compound & symmetry & case & lab value & theory & result \\
\hline
orthorhombic BaSrZr$_{2}$O$_{6}$ & No. 38 & biaxial ε$_{∥}$ = +2%, (100) plane & - & GGA-PBEsol & a-axis length 8.220 Å; cell length b 5.995 Å; lattice constant c 6.012 Å; mass per unit volume 5.643 g/cm^3; nearest-neighbor distance averaged over all atoms 2.192 Å; shortest Ba–neighbor distance in the first coordination shell 2.836 Å \\
Hf3Ta2S5Se5 & P3m1 & As substituting for S (site 1 of 5), 1 in 15 & - & r²SCAN+D3(BJ) & a-axis length 3.591 Å; lattice constant c 30.29 Å; average of the 3 shortest interatomic distances from the doping site 2.560 Å; change in cell volume per atom 0.334 % \\
tetragonal AgCuPS$_{4}$ & No. 82 & biaxial ε$_{∥}$ = -3%, (001) plane & - & r²SCAN & a-axis length 5.751 Å; lattice constant c 9.018 Å; mass per unit volume 3.681 g/cm^3; nearest-neighbor distance averaged over all atoms 2.144 Å; shortest Ag–neighbor distance in the first coordination shell 2.503 Å; longest Ag–neighbour distance in the first coordination sphere 2.503 Å \\
orthorhombic LiNiPO$_{4}$ & No. 62 & - & a = 10.02 Å (olivine, orthorhombic Pnma, Pnma setting, on the paper's own axes) & GGA-PBE & a-axis length 10.113 Å; cell length b 5.920 Å; lattice constant c 4.722 Å \\
orthorhombic GaAlSb$_{2}$ & No. 21 & - & - & r²SCAN & a-axis length 3.139 Å; cell length b 7.727 Å; lattice constant c 7.741 Å \\
monoclinic CaAl$_{2}$O$_{4}$ & No. 11 & - & a = 5.556, b = 3.763, c = 7.056 Å (on the paper's own axes); CaAl2O4 (monoclinic, P21/c): density 2.98 g/cm³ (298 K) & HSE & a-axis length 5.554 Å; cell length b 3.767 Å; lattice constant c 7.057 Å; mass per unit volume 3.626 g/cm^3; nearest-neighbor distance averaged over all atoms 1.946 Å; β (conventional cell) 101.4 degrees \\
tetragonal ZrRh$_{6}$Al & No. 123 & biaxial ε$_{∥}$ = -2%, (001) plane & - & r²SCAN & a-axis length 5.380 Å; lattice constant c 3.941 Å; mass per unit volume 10.71 g/cm^3; nearest-neighbor distance averaged over all atoms 2.647 Å; shortest Rh–neighbor distance in the first coordination shell 2.605 Å; longest Rh–neighbour distance in the first coordination sphere 2.781 Å \\
DyAs & Fm-3m & - & a = 5.78 Å (NaCl type) & GGA-PBEsol & a-axis length 5.732 Å \\